Computed values

Zr-Zn-Tl compound Zr6ZnTl in P4/mmm by DFT-r2SCAN -> ρ 7.92 g/cm^3, E_compound − E_competing phases 25 meV atom⁻¹, cohesive energy 4.85 eV/atom, total density of states (TDOS) at E_F 0.88 per eV per atom
HfSiO4 glass, interstitial Cu, averaged over sites by DFT-HSE06 (remark: this method missed its lab check; a learned potential made the glass) -> vertical CTL (+2 → +1) vs. VBM 2.97 eV, vertical defect level below E_c, charge state +2 to +1 2.97 eV, vertical CTL (0 → +1) vs. VBM 2.51 eV, vertical defect level below E_c, charge state 0 to +1 3.43 eV, vertical CTL (0 → -1) vs. VBM 5.54 eV, vertical defect level below E_c, charge state 0 to -1 0.40 eV
Cu3Au-type ScPt3 by DFT-PBEsol -> ΔH_f -1.07 eV/atom [measured: formation enthalpy -380 kJ/mol]
CrPb2 in P6222 by SevenNet-l3i5 (machine-learned potential) (remark: not the ground state) -> average volume per atom 26.0 Å³/atom
Sc2GeO4 in R-3m, at a pressure of 3 GPa by DFT-r2SCAN -> average volume per atom 12.5 Å³/atom
Rb3TlCr2O8 (rubidium thallium chromium oxide) in P-3m1 by DFT-r2SCAN -> hole effective mass m_h* in the (001) plane 3.8 m0
MnPt2Au in I4/mmm by DFT-r2SCAN -> free-carrier plasma energy without interband screening 4.48 eV, minimum principal-axis bare plasma energy ħω_p,min 3.77 eV, solar-weighted absorptance of an optically thick sample 36 %, luminous transmittance of a 10 nm thick film 13 %, hyperbolic spectral bandwidth Δ(ħω) 0.00 eV, average imaginary part of the interband relative permittivity (800–2500 nm) 46
Li3AlF6 (lithium aluminum fluoride) in Pna2_1, Li-site vacancy, site 4a: 0.13 0.65 0.49 by r²SCAN with HSE06 band edges (remark: further charges may be stable) -> emission linewidth at 300 K for electron capture by the 0 charge state 0.99 eV